DFT results

tetragonal CaPdIn6 (P4/mmm) by r2SCAN meta-GGA => imaginary dielectric function ε2 (interband only) at 0.5 eV 60, imaginary dielectric function ε2 (interband only) at 0.75 eV 36, imaginary dielectric function ε2 (interband only) at 1 eV 27, imaginary dielectric function ε2 (interband only) at 1.25 eV 32, imaginary dielectric function ε2 (interband only) at 1.5 eV 27, imaginary dielectric function ε2 (interband only) at 2 eV 33
orthorhombic ordered Zr0.375Ti0.625N (F222), B at the N position (site 2 of 5), 1/16 substitution by DFT-LDA => electronic DOS in a window of about ±0.4 eV centered on the Fermi energy 0.409 states/eV per atom
hexagonal YScAl (P63/mmc) by r2SCAN meta-GGA (remark: the magnetic order is undecided) => net spin moment 0.20 μB per atom
Sr2MgAu3Sb4 (P-4m2) by r2SCAN+rVV10 => mean Bader atomic volume of strontium 20.8 Å^3, mean Bader atomic volume of magnesium 7.2 Å^3, mean Bader atomic volume of gold 28.0 Å^3, mean Bader atomic volume of antimony 31.8 Å^3
sphalerite zinc selenide by r2SCAN meta-GGA => lattice thermal conductivity at 300 K, averaged over x, y and z 20.44 W/(m K), Tr(κL)/3 at 300 K with zero isotopic mass variance 21.69 W/(m K); vs expt.: thermal conductivity 19 W/(m K) (300 K)
monoclinic NaSCN·2H2O (C2/c) by r2SCAN+rVV10 shifted to the HSE06 gap => n∞ 1.67, electronic dielectric constant 2.78, index of refraction at 589 nm 1.70, static electronic birefringence 0.370, birefringence (λ = 589 nm) 0.410, Abbe number 30
cubic ordered Mg0.25Cd0.75O (P-43m), Li at the Mg position by r2SCAN with HSE06 band edges (remark: further charges may be stable) => number of unpaired spins in charge state +1 0.00, number of unpaired spins in charge state 0 1, number of unpaired spins in charge state -1 0.00
monoclinic Na2CuNiF6 (P21/c) by r2SCAN+U => shortest Cu–F bond length 1.92 angstrom, shortest Ni–F bond length 1.97 angstrom, shortest Na–F bond length 2.23 angstrom
MoCoB (Pnma), neutral B vacancy, B-rich by r2SCAN meta-GGA => formation enthalpy 2.86 eV
wurtz-stannite Cu2CdSiS4 by r2SCAN meta-GGA (remark: signs depend on the cell's orientation) => Pockels coefficient r33 -1.44 pm/V, Pockels coefficient r51 0.70 pm/V, Pockels coefficient r23 0.62 pm/V, Pockels coefficient r42 0.49 pm/V, Pockels coefficient r13 0.31 pm/V
monoclinic C11H17NO6 (P21) by r2SCAN+rVV10 => calculated Eg (direct) 5.24 eV
tetragonal DyBi2O4Br (P4/mmm), T = 600 K by r2SCAN meta-GGA => a-axis lattice thermal conductivity of a single 100 nm grain 3.8 W/(m K), single-grain lattice thermal conductivity κl (b axis, 100 nm grain) 3.8 W/(m K), single-grain lattice thermal conductivity κl (c axis, 100 nm grain) 0.60 W/(m K)
tetragonal ordered BeSn0.5Si0.5P2 (I-4) by r2SCAN meta-GGA => VBM shift per unit temperature at 300 K excluding lattice expansion 0.12 meV/K, zero-point renormalization of the valence band maximum at fixed lattice parameters 39 meV, VB edge energy shift ΔEv at 300 K excluding lattice expansion 59 meV
orthorhombic Pr2CoC (Immm) by r2SCAN meta-GGA (remark: 4f moments left out) => largest site-resolved magnetic moment 1.07 μB, saturation magnetisation μ_0M_s 0.00 T, unsigned degree of spin polarisation at EF 0.00 %, energy advantage of parallel spin alignment over the best alternative arrangement -48 meV per magnetic atom
monoclinic ordered K0.5Na1.5NpS3 (C2/m) by r2SCAN meta-GGA => size of the spin moment per neptunium atom with spin-orbit interaction included 2.70 μB
orthorhombic Ag5Sn3 (Cmcm) by r2SCAN meta-GGA => optical dielectric constant (real part, 633 nm) -18, ε2 at 633 nm 22
cubic HfMnFe4 (F-43m) by r2SCAN meta-GGA => NN Fe–Fe separation 2.41 angstrom, shortest Hf–Fe bond length 2.84 angstrom, shortest Mn–Fe bond length 2.84 angstrom
monoclinic NaAg2OsCl8 (P2/m) by r2SCAN+rVV10 => principal EFG component Vzz at the Na site -0.93 ×10²¹ V/m², Na-site field-gradient asymmetry parameter 0.72, absolute value of eQV_zz/h at the sodium nucleus 2.35 MHz, highest nuclear quadrupole resonance frequency of sodium 1.27 MHz, Ag-site field-gradient asymmetry parameter 0.12
monoclinic potassium thiogallate (C2) by DFT (PBEsol) => E_f -1.00 eV/atom
LaPtO3 (Pbcm), (100) surface, ending in LaO2 over O by r2SCAN meta-GGA => local magnetic moment of the topmost Pt atoms 0.51 μB
Ga0.9375Al0.0625N–Ga0.6875Al0.3125N heterointerface, coherently strained to (0001)-oriented ZnO by HSE06 with spin–orbit coupling (remark: this method failed a lab check: barrier for holes) => valence band lineup (Ga0.9375Al0.0625N measured from Ga0.6875Al0.3125N) 0.140 eV
tetragonal PdPt7Bi2P2 (I4/mmm) by r2SCAN meta-GGA => imaginary dielectric function ε2 (interband only) at 3 eV 13, imaginary dielectric function ε2 (interband only) at 5 eV 5.8
tetragonal CsCaIBr2 (I4/mcm) by r2SCAN with spin–orbit coupling => spin-splitting energy ΔE (VB) 0.00 meV, valence-band spin-splitting constant 0.00 eV Å, conduction-band spin splitting Δc 0.00 meV, conduction-band spin-splitting coefficient α 0.00 eV Å
rhombohedral Y3Ir8Zn (R3m) by r2SCAN meta-GGA => crystallographic density Dx 14.8 g/cm^3